Simulation summary

NbMo (Pm-3m), 1 + 1 superlattice
functional: MACE-MPA-0 (machine-learned potential)
formation energy per atom: -0.12 eV/atom

Er1 Pt3 (No. 221)
functional: PBE
formation energy per atom: -1.04 eV/atom
measured: formation enthalpy = -0.9701 eV/atom (powder, direct synthesis calorimetry)